Computed values

r2SCAN meta-GGA run on Ta2Fe7 [Fmmm] finished: largest atomic magnetic moment = 2.58 μ_B, magnetic polarization J = 1.52 T, absolute value of the spin polarization at EF = 11 %, E(lowest non-FM order) − E(FM) = 60 meV per magnetic atom
r2SCAN+U run on Sr11LaFe6Mo6O36 [P1, triclinic] finished: largest atomic magnetic moment = 3.95 μ_B, magnetic polarization J = 0.36 T
r2SCAN+U run on Cu2FeGaRh2O7 [R3m, rhombohedral] (remark: the magnetic order is undecided) finished: largest atomic magnetic moment = 3.62 μ_B, magnetic polarization J = 0.00 T
r2SCAN meta-GGA run on Na5TlCo2Hf2V6O24 [C2, monoclinic] (remark: the magnetic order is undecided) finished: largest atomic magnetic moment = 2.54 μ_B, magnetic polarization J = 0.13 T, E(lowest non-FM order) − E(FM) = 0.0 meV per magnetic atom
r2SCAN+rVV10 run on Fe(SCN)2 [C2/m, monoclinic] finished: largest atomic magnetic moment = 3.22 μ_B, magnetic polarization J = 0.00 T, E(lowest non-FM order) − E(FM) = -15 meV per magnetic atom [measured: ordered moment = 4.95 μB (for Fe, 10 K, neutron powder diffraction)]
r2SCAN+rVV10 run on FeSc2TaS6 [Imma, orthorhombic] finished: largest atomic magnetic moment = 3.29 μ_B, magnetic polarization J = 0.00 T, absolute value of the spin polarization at EF = 0.00 %, E(lowest non-FM order) − E(FM) = -12 meV per magnetic atom
r2SCAN+U run on Sr2NiIrO6 [C2/m] finished: largest atomic magnetic moment = 1.69 μ_B, magnetic polarization J = 0.00 T, E(lowest non-FM order) − E(FM) = -12 meV per magnetic atom
r2SCAN meta-GGA run on Co2InSn [Fm-3m, cubic] finished: largest atomic magnetic moment = 0.98 μ_B, magnetic polarization J = 0.32 T, absolute value of the spin polarization at EF = 3 %, E(lowest non-FM order) − E(FM) = 59 meV per magnetic atom
revTPSS run on CuAl2-type FeGe2 finished: largest atomic magnetic moment = 1.42 μ_B, magnetic polarization J = 0.00 T, absolute value of the spin polarization at EF = 0.00 %, E(lowest non-FM order) − E(FM) = -26 meV per magnetic atom [measured: ordered moment = 1.2 μB (tetragonal Al2Cu type, for Fe)]
r2SCAN meta-GGA run on double perovskite La2CuIrO6 [P21/c, monoclinic] finished: largest atomic magnetic moment = 0.58 μ_B, magnetic polarization J = 0.19 T, absolute value of the spin polarization at EF = 100 %, E(lowest non-FM order) − E(FM) = 7 meV per magnetic atom [measured: La2CuIrO6 (triclinic double perovskite, P-1): ordered moment = 0.69 μB (for Cu, 1.6 K, neutron powder diffraction)]
r2SCAN meta-GGA run on CrS [C2/c] finished: largest atomic magnetic moment = 3.31 μ_B, magnetic polarization J = 0.00 T, E(lowest non-FM order) − E(FM) = -104 meV per magnetic atom [measured: ordered moment = 3.4 μB (monoclinic, for Cr, neutron diffraction)]
r2SCAN+U run on VO2 [Pmn21] (remark: the magnetic order is undecided) finished: largest atomic magnetic moment = 0.82 μ_B, magnetic polarization J = 0.39 T
r2SCAN meta-GGA run on YFe3Si2 [P6/mmm, hexagonal] finished: largest atomic magnetic moment = 2.29 μ_B, magnetic polarization J = 0.00 T, absolute value of the spin polarization at EF = 0.00 %, E(lowest non-FM order) − E(FM) = -92 meV per magnetic atom
r2SCAN meta-GGA run on MnSnO3 [R3c, rhombohedral] finished: largest atomic magnetic moment = 4.11 μ_B, magnetic polarization J = 0.00 T, E(lowest non-FM order) − E(FM) = -32 meV per magnetic atom
r2SCAN+U run on FeB4O7 [Fdd2, orthorhombic] (remark: the magnetic order is undecided) finished: largest atomic magnetic moment = 3.47 μ_B, magnetic polarization J = 0.50 T
r2SCAN+U run on NiSiO3 [C2/c, monoclinic] finished: largest atomic magnetic moment = 1.73 μ_B, magnetic polarization J = 0.00 T, E(lowest non-FM order) − E(FM) = -1 meV per magnetic atom
r2SCAN+U run on Ti3Ru2Ir3Si2O20 [Cmm2, orthorhombic] (remark: the magnetic order is undecided) finished: largest atomic magnetic moment = 0.89 μ_B, magnetic polarization J = 0.06 T, absolute value of the spin polarization at EF = 24 %, E(lowest non-FM order) − E(FM) = -5 meV per magnetic atom
r2SCAN meta-GGA run on InRuO4 [Pnc2, orthorhombic] finished: largest atomic magnetic moment = 1.39 μ_B, magnetic polarization J = 0.00 T, E(lowest non-FM order) − E(FM) = -122 meV per magnetic atom
r2SCAN meta-GGA run on MnZn2Ga [P4/mmm, tetragonal] (remark: the magnetic order is undecided) finished: largest atomic magnetic moment = 3.42 μ_B, magnetic polarization J = 0.65 T, absolute value of the spin polarization at EF = 14 %, E(lowest non-FM order) − E(FM) = 3 meV per magnetic atom
r2SCAN meta-GGA run on Mn2Ga [P63/mmc, hexagonal] finished: largest atomic magnetic moment = 3.72 μ_B, magnetic polarization J = 0.00 T, absolute value of the spin polarization at EF = 0.00 %, E(lowest non-FM order) − E(FM) = -15 meV per magnetic atom [measured: Mn2Ga (D0_19, P63/mmc): saturation magnetisation = 0.201 T (300 K, sputtered film on Ru (0001))]
r2SCAN meta-GGA run on W15CoRu48 [Fmm2] (remark: the magnetic order is undecided) finished: largest atomic magnetic moment = 1.29 μ_B, magnetic polarization J = 0.00 T, absolute value of the spin polarization at EF = 0.00 %, E(lowest non-FM order) − E(FM) = -1 meV per magnetic atom
r2SCAN+rVV10 run on TaO2(CO2)2 [C2/m, monoclinic] finished: largest atomic magnetic moment = 0.42 μ_B, magnetic polarization J = 0.10 T, absolute value of the spin polarization at EF = 100 %
r2SCAN meta-GGA run on Fe3Pd4 [I4/mmm] finished: largest atomic magnetic moment = 3.30 μ_B, magnetic polarization J = 1.30 T, absolute value of the spin polarization at EF = 59 %, E(lowest non-FM order) − E(FM) = 9 meV per magnetic atom
r2SCAN+U run on IrV2O5 [Pmn21] (remark: the magnetic order is undecided) finished: largest atomic magnetic moment = 0.86 μ_B, magnetic polarization J = 0.29 T, absolute value of the spin polarization at EF = 14 %, E(lowest non-FM order) − E(FM) = 0.0 meV per magnetic atom
r2SCAN meta-GGA run on KMn4Se8 [R-3m, rhombohedral] (remark: the magnetic order is undecided) finished: largest atomic magnetic moment = 3.69 μ_B, magnetic polarization J = 0.41 T, absolute value of the spin polarization at EF = 100 %, E(lowest non-FM order) − E(FM) = 1 meV per magnetic atom
r2SCAN+rVV10 run on BiRuTaO7 [P1, triclinic] finished: largest atomic magnetic moment = 1.29 μ_B, magnetic polarization J = 0.02 T, absolute value of the spin polarization at EF = 64 %, E(lowest non-FM order) − E(FM) = -127 meV per magnetic atom
r2SCAN+U+rVV10 run on VI3 [P42/m, tetragonal] (remark: the magnetic order is undecided) finished: largest atomic magnetic moment = 2.01 μ_B, magnetic polarization J = 0.16 T, E(lowest non-FM order) − E(FM) = 1 meV per magnetic atom [measured: VI3 (R-3): saturation moment per atom = 0.3 μB (magnetization)]
r2SCAN+rVV10 run on La2VTe5 [P1, triclinic] finished: largest atomic magnetic moment = 2.31 μ_B, magnetic polarization J = 0.00 T, absolute value of the spin polarization at EF = 0.00 %, E(lowest non-FM order) − E(FM) = -20 meV per magnetic atom
r2SCAN meta-GGA run on Co2Al [Pnma] finished: largest atomic magnetic moment = 1.59 μ_B, magnetic polarization J = 0.99 T, absolute value of the spin polarization at EF = 10 %, E(lowest non-FM order) − E(FM) = 53 meV per magnetic atom
r2SCAN+rVV10 run on PbLuMn2Te8 [Amm2, orthorhombic] finished: largest atomic magnetic moment = 4.18 μ_B, magnetic polarization J = 0.00 T, absolute value of the spin polarization at EF = 0.00 %, E(lowest non-FM order) − E(FM) = -387 meV per magnetic atom
r2SCAN meta-GGA run on GdZrCo4B4 [P4/mmm] finished: largest atomic magnetic moment = 7.08 μ_B, magnetic polarization J = 0.00 T, absolute value of the spin polarization at EF = 0.00 %, E(lowest non-FM order) − E(FM) = -9 meV per magnetic atom
r2SCAN meta-GGA run on Co3Ni [P63/mmc, hexagonal] finished: largest atomic magnetic moment = 1.94 μ_B, magnetic polarization J = 1.67 T, absolute value of the spin polarization at EF = 48 %, E(lowest non-FM order) − E(FM) = 122 meV per magnetic atom